[DFT (r2SCAN)] cubic V in Im-3m: near-Fermi-level density of states (DOS, window half-width ≈ 0.4 eV) = 1.513 states/eV per atom
[DFT (LDA)] orthorhombic Hf in Cmcm: near-Fermi-level density of states (DOS, window half-width ≈ 0.4 eV) = 0.945 states/eV per atom
[DFT (r2SCAN)] B1 ZrN: near-Fermi-level density of states (DOS, window half-width ≈ 0.4 eV) = 0.320 states/eV per atom, direction-averaged Drude plasma frequency = 8.904 eV, ρ_0λ averaged over transport directions = 6.690 10⁻¹⁶ Ω m² [experimental value: ZrN (Fm-3m): plasma energy = 7.35 eV (film, 295 K, Drude-Lorentz fit to published optical spectra)]
[BLYP] B1 ZrC: near-Fermi-level density of states (DOS, window half-width ≈ 0.4 eV) = 0.165 states/eV per atom, direction-averaged Drude plasma frequency = 3.032 eV, ρ_0λ averaged over transport directions = 33.73 10⁻¹⁶ Ω m²